First-principles data

GeLaPt (space group I41md, tetragonal) by r²SCAN -> 4s-projected electron count per Ge site in the occupied bands 1.4, DOS-weighted average of E − EF over occupied Ge 4s states -8.77 eV, 4p-projected electron count per Ge site in the occupied bands 2.9, DOS-weighted average of E − EF over occupied Ge 4p states -2.73 eV
CS3Y4 (space group I4/mmm, tetragonal) by r²SCAN -> volume per atom 20 Å³/atom
Ba2MoO5 (space group Pna21, orthorhombic) by HSE -> calculated energy gap 4.2 eV
fct CoPt, uniaxial strain ∥ [001]: +2%, transverse dimensions constant by optB88-vdW -> net spin moment 1.1 μB/atom; vs experiment: unstrained CoPt (P4/mmm): net moment 1.2 μB/atom
antifluorite lithia, single point on the r2SCAN geometry by G0W0 from r2SCAN -> calculated minimum direct energy gap 8.72 eV
AuRuTi4 (space group P4/mmm, tetragonal) by SCAN -> optical reflectance for 589 nm light 59.37 %, index of refraction at 589 nm 3.929, imaginary part of the refractive index at 589 nm 3.793, index of refraction at 193 nm 1.271, imaginary part of the refractive index at 193 nm 2.533
Mg3CoAl3Si2 (space group P-62m) by r²SCAN -> imaginary part of the interband dielectric function at 3 eV 31, imaginary part of the interband dielectric function at 5 eV 6.7
CeRb3Se8Sm3 (space group R-3m, rhombohedral) by r2SCAN+rVV10 -> first-neighbor distance r(Ce–Se) 2.87 angstrom, first-neighbor distance r(Sm–Se) 2.92 angstrom, first-neighbor distance r(Rb–Se) 3.43 angstrom
PdRhTe4 (space group P2/m) by r2SCAN+rVV10 -> plasma frequency 4.44 eV, rms band velocity at the Fermi level 7.65 ×10⁵ m/s, λ × ρ0 20.2 ×10⁻¹⁶ Ω m², ħω_p,min 3.55 eV, max. plasma freq. 5.02 eV, electrical resistivity times electron mean free path (ρ·λ) for transport along the best axis 15.6 ×10⁻¹⁶ Ω m²
CuGa2N4P (space group I-42m, tetragonal) by r²SCAN -> bulk elastic modulus 211 GPa
Ra2Cu2Cm2Ti2O11 (space group P4/mmm, tetragonal) by r2SCAN+U (remark: One compound that might be among its lowest competing phases, Ra10Cu15Cm5O33 (structure by analogy, space group P-1, with 63 atoms in its primitive cell), went uncalculated, so the energy above the hull may be too low) -> distance to the convex hull 7 meV atom⁻¹
Cs3PaF8 (space group C2/c) by r²SCAN -> first-neighbor distance r(Pa–F) 2.21 angstrom, first-neighbor distance r(Cs–F) 2.94 angstrom